Simulation summary

Formula & Space group & System & Theory & Remark & Result & lab value \\
\hline
In5P2AsSb2 & I-4m2 & - & HSE06 hybrid DFT & - & volume 30 Å³ per atom & - \\
monoclinic SrW₂Se₆ & C2/m & - & PET-MAD-S 1.6 (machine-learned potential) & - & VRH shear modulus G 17.68 GPa; Young's modulus (Voigt–Reuss–Hill average) 47.31 GPa; Poisson's ratio (Voigt–Reuss–Hill average) 0.338; longitudinal acoustic velocity (polycrystalline average) 3.373 km s⁻¹; isotropic aggregate V_S 1.669 km s⁻¹; θ_D^el 185.9 K & - \\
Rb2ThF6 & P-62m & Rb vacancy, in the growth that favours it most & r2SCAN with HSE06 band edges & further charges may be stable & defect formation energy E^f for a mid-gap Fermi level -0.88 eV & - \\
monoclinic LaLu₃N₂Se₂F₂ & Cm & - & r2SCAN+SOC & - & enthalpy of mixing ΔH_mix from the C2/m end members La₂NSeF and Lu₂NSeF 53.15 meV atom⁻¹ & - \\
TaIrGe & F-43m & +1.6% biaxial strain in the (110) plane & DD-PBE0 & - & computed smallest direct gap 1.731 eV & - \\
calcium ferrite-type CaAl₂O₄ & Pnma & - & r2SCAN+rVV10 & - & rigidity modulus 141 GPa; elastic modulus 344 GPa & - \\
trigonal LiTiSe₂ & P3̄m1 & pressure: 4 GPa & WC & - & average DOS within approximately ±0.2 eV of the Fermi level 0.529 states/eV per atom; mean carrier speed at the Fermi energy 3.719 10⁵ m/s & - \\
tetragonal B₂CS & I4̄2d & - & r2SCAN meta-GGA & - & E_hull 75 meV atom⁻¹; E_coh per atom 5.96 eV per atom; mass per unit volume 3.09 g/cc & - \\
PmMnO3 & Pnma & - & r2SCAN+U & 4f levels left out & E_hull 0.0 meV atom⁻¹; mass per unit volume 6.89 g/cc; total magnetic moment without the 4f contribution 4 μB per formula unit & - \\
β-Ga₂O₃ & - & pressure: 15 GPa & r2SCAN meta-GGA & - & volume 10 Å³ per atom & Ga2O3 (C2/m) at ambient pressure: volume 10.44 Å³/atom (273 K, diffraction) \\
triclinic LiCaBO₃ & P1̄ & - & r2SCAN meta-GGA & - & softest optical mode frequency at q = 0 (negative if unstable) 109.0 cm⁻¹; mean high-frequency relative permittivity 2.739; orientationally averaged refractive index in the long-wavelength limit 1.655 & - \\
tetragonal Y₂Ir₄ZnGa₃ & P4̄m2 & - & r2SCAN meta-GGA & - & small-sphere absorption in water over the 400–700 nm range 13 μm²/μm³; small-sphere absorption in water over the 700–1350 nm range 4.8 μm²/μm³ & - \\
orthorhombic In₄I₃Cl & Cmmm & - & r2SCAN+rVV10 & - & heat of formation -0.6 eV per atom & - \\
orthorhombic CaFeIrGe₂ & F222 & F222 site ordering & HSE06 hybrid DFT & doubtful: it includes the strain energy of another functional's geometry & energy difference ΔE with respect to the I4̄m2 ordered configuration -7.199 meV atom⁻¹ & - \\
MgZnS2 & R3m & -1.5% biaxial strain in the (0001) plane & PBEsol+D3(BJ) & - & computed smallest direct gap 2.639 eV & - \\
beta-Si3N4 & P63/m & C on Si's site next to O on N's site & r2SCAN meta-GGA & C_Si–O_N(-7) can rearrange into a lower defect; the host may rearrange around C_Si–O_N(-7); C_Si–O_N(-7) may not be converged; some electrons of C_Si–O_N(-7) may be the host's own & metastable trap level E_t − E_v (−6/−7) 4.91 eV & - \\
tetragonal BaGaAlSe₄ & P4/nbm & biaxially strained by +1.5% in the (001) plane, cell otherwise fixed & r2SCAN meta-GGA & - & softest optical mode frequency at q = 0 (negative if unstable) 35.81 cm⁻¹ & - \\
monoclinic Bi₂Ti₂O₇ & C2/m & nitrogen substitutional on oxygen (N_O), lattice site 4i, frac. coords [0.39, 0, 0.77] & r2SCAN with HSE06 band edges & further charges may be stable & number of unpaired electrons per defect of charge +3 0.00; number of unpaired electrons per defect of charge 0 1; number of unpaired electrons per defect of charge -1 0.00 & - \\
β-Ga2O3/β-Al0.75In0.5Ga0.75O3 on β-Al1.25In0.5Ga0.25O3(−201) & - & - & a dielectric-dependent hybrid with spin–orbit coupling & this method failed a lab check: barrier for holes & ΔE_v (first layer relative to the second layer) -0.223 eV & - \\
monoclinic Cs₃Cd₂VS₆(111) & C2/c & - & r2SCAN+rVV10 & - & γ_surf 0.2 J m⁻² & - \\
Ca2MgS3 & P-3m1 & at 600 K & r2SCAN meta-GGA & - & frequency at which the normalised accumulated lattice thermal conductivity for 100 nm crystallites reaches 50% 130 cm⁻¹; frequency at which the normalised accumulated lattice thermal conductivity for 100 nm crystallites reaches 90% 246 cm⁻¹ & - \\
orthorhombic TiTaO₄(110) & Cmmm & O termination above Ta & r2SCAN meta-GGA & - & work function φ 3.8 eV & - \\
tetragonal MgGaAlO₄ & P4₁22 & - & r2SCAN meta-GGA & - & Fröhlich α (electrons) 1.49; stabilisation energy of the electron polaron 137 meV; polaron-renormalized electron effective mass 0.47 m0; Fröhlich electron-phonon coupling parameter for holes 3.96; polaronic binding energy of a hole 376 meV & - \\
forsterite (Mg₂SiO₄) & - & antisite silicon on the magnesium sublattice (Si_Mg), on the 4c site with fractional coordinates (0.22, 0.25, 0.49) & DD-RSH-CAM & further charges may be stable & trap level E_t − E_v (+2/0) 6.57 eV; trap depth E_c − E_t (+2/0) 2.54 eV & - \\
Au(111) in contact with Ta-terminated Ta₂N(101̄1) (ε-Fe2N type) & - & - & r2SCAN+rVV10 & - & W_sep 4.14 J m⁻²; W_adh (upper limit 2 × metal surface energy) 2.45 J m⁻²; contact angle (CA) 0 deg; film–substrate separation 1.67 Å & - \\
hexagonal RbV₃Sb₅ & P6/mmm & 121Sb Mössbauer spectroscopy & r2SCAN+rVV10 & - & average isomer shift relative to InSb -1.04 mm/s & - \\
WO(P2O7) & C2/m & Ta on W's site & DD-RSH-CAM & further charges may be stable & acceptor ionization energy (0/−1) 2.74 eV; trap depth E_c − E_t (0/−1) 2.65 eV & - \\
BiGeTe3 & C2/m & electrons & r2SCAN with spin–orbit coupling & The undoped crystal's own electrons and holes change the coefficient by 10 μV/K or more up to 10²⁰ per cm³ at 300 K, up to 10²⁰ at 600 K and up to 10²⁰ at 900 K, and the second set's often at heavier doping and lower temperature too. Those values hang on the overlap, and on giving electrons and holes the same relaxation time. r2SCAN can close a real gap. HSE06 gives these bands no gap & maximum S²σ/τ at 600 K 24 ×10¹⁰ W/(m K² s); maximum S²σ/τ at 900 K 28 ×10¹⁰ W/(m K² s) & - \\
alpha-La₂S₃ & - & - & vdW-DF2 & - & heat of formation -2.4 eV per atom & formation enthalpy -1184 kJ/mol, or -2.454 eV per atom \\
tetragonal CdBe₃Se₄ & I4̄2m & arsenic substitutional on selenium (As_Se) & the study of a defect (r2SCAN+rVV10, against HSE06's band edges, with one trapped carrier's self-interaction removed) & - & defect formation energy at mid-gap under the most favorable growth conditions 0.42 eV & - \\
trigonal Ca₂LaO₃ & P3̄m1 & - & MACE-MPA-0 (machine-learned potential) & - & bulk modulus B_0 108 GPa & - \\
hexagonal HfCl₂ & P6₃/mmc & - & HSE06 hybrid DFT & - & computed min. direct gap 2.26 eV & - \\